Computed values

DFT (r2SCAN) predicts that PmCuSi in P-62m, #189 has a formation energy of -0.55 eV/atom.

r2SCAN+rVV10 gives Te<sub>2</sub>Br in C2/m, #12 a formation energy of -0.16 eV/atom. In experiments on Te2Br (phase not stated), the formation enthalpy is -48.22 kJ/mol (298.15 K, e.m.f.).

hybrid DFT (HSE06) gives Ba<sub>2</sub>PdTe in R-3m, #166 a formation energy of -1.25 eV/atom.

DFT (r2SCAN) gives AcMgSi in P4/nmm, #129 a formation energy of -0.51 eV/atom.

DFT (PBEsol) predicts that SnHfO<sub>4</sub> in Cmmm, #65 has a formation energy of -2.68 eV/atom.

r2SCAN+rVV10 gives GaSbSe in P3m1, #156 a formation energy of -0.39 eV/atom.

r2SCAN+rVV10 gives PtI<sub>2</sub> in P4<sub>1</sub>2<sub>1</sub>2, #92 a formation energy of -0.09 eV/atom. As measured, PtI2 (phase not stated) has a formation enthalpy of -16.7 kJ/mol (298 K).

DFT (r2SCAN) predicts that MgAl in Pm-3m has a formation energy of 0.08 eV/atom.

DFT (r2SCAN) predicts that SrRh<sub>2</sub>O<sub>4</sub> in P2<sub>1</sub>/m, #11 has a formation energy of -1.60 eV/atom.

vdW-DF-cx predicts that As<sub>2</sub>S<sub>3</sub> in R3c, #161 has a formation energy of -0.12 eV/atom. Experiment gives As2S3 (P21/c) a formation enthalpy of -92 kJ/mol, or -0.19 eV per atom (with the value derived for the crystal, at 298 K, by fluorine combustion calorimetry).

DFT (r2SCAN) gives Ba<sub>3</sub>CuPdO<sub>5</sub> in Cmmm, #65 a formation energy of -2.00 eV/atom.

rev-vdW-DF2 gives TiTaW<sub>2</sub> in Cmm2, #35 a formation energy of 0.00 eV/atom.

DFT (r2SCAN) predicts that Ba3AsAt3 in I4132 has a formation energy of -1.73 eV/atom.

r2SCAN+rVV10 gives Na2SrCdSb2 in Pmc21 a formation energy of -0.76 eV/atom.

DFT (PBEsol) gives CdMg<sub>3</sub>Se<sub>2</sub>S<sub>2</sub> in Cm, #8 (1:1 superlattice) a formation energy of -1.12 eV/atom.

r2SCAN+rVV10 predicts that AgBiSnSe3 in C2/m has a formation energy of -0.35 eV/atom.